## monoclinic sodium cerate [C2/m]
r2SCAN results
mass density: 4.55 g/cc
cohesive energy Ec: 5.11 eV/atom

## CuAuO2 [C2/m]
PBE results
mass density: 8.74 g/cc
signed distance to the hull of all other phases (positive above): -30 meV per atom
cohesive energy Ec: 3.55 eV/atom
density of states at the Fermi level: 0.62 per eV per atom

## 1T-Sc2CCl2 [P-3m1]
HSE06 results
calculated direct band gap: 2.04 eV

## orthorhombic InAl₃P₂As₂ [Pmm2], on the lattice of GaAl3P2As2
PBE results
static dielectric constant: 11.5

## tetragonal In₃AlSb₄ [P-4m2]
PET-OMAD-S (machine-learned potential) results
modulus of rigidity (Hill average): 21.26 GPa
polycrystalline Young's modulus (Hill): 54.76 GPa
C11: 74.78 GPa
C12: 17.12 GPa
C13: 35.18 GPa
C33: 62.66 GPa

## AlB2-type tungsten diboride
r2SCAN results
formation energy from the elements: -0.05 eV/atom

## orthorhombic LiCa₂PtN₂ [Pmmm]
r²SCAN+rVV10 results
ratio of the largest to the intermediate principal plasma frequency: 6.1

## monoclinic SnSi₃O₈ [C2/m]
r2SCAN results
V/N: 8.8 Å³ per atom

## GaAsO4 [I41md]
PBE results
mass density: 5.76 g/cc
cohesive energy Ec: 4.38 eV/atom
expt.: GaAsO4 (hexagonal, P3121): density 4.2 g/cm³

## tetragonal InGaN₂ [I-42d]
LDA results
V/N: 13.1 Å³ per atom

## tetragonal Sr₃Nd₂Al₂O₉ [I4/mmm]
r²SCAN+rVV10 results
mass density: 5.98 g/cc
signed distance to the hull of all other phases (positive above): 21 meV per atom

## tetragonal LiGe [I4₁/a]
r2SCAN results
V/N: 17.1 Å³ per atom
expt.: volume 17.23 Å³/atom (293 K, diffraction)

## cubic PdBe₃B [P2₁3]
r2SCAN results
mass density: 5.16 g/cc
cohesive energy Ec: 4.30 eV/atom
density of states at the Fermi level: 0.15 per eV per atom

## rhombohedral CaCu₄P₂ [R-3m]
r²SCAN+rVV10 results
net magnetization: 0.00 Bohr magnetons per atom

## AgNO3·H2O [C2]
r2SCAN results
splitting between the top two valence bands at the VBM: 0.03 eV
smallest energy separation to the next band among states near the valence band maximum: 0.02 eV
average in-plane hole effective mass: 2.08 m0

## triclinic BaVF₆ [P-1]
r²SCAN+U results
remark: the magnetic order is undecided
net magnetization: 0.12 Bohr magnetons per atom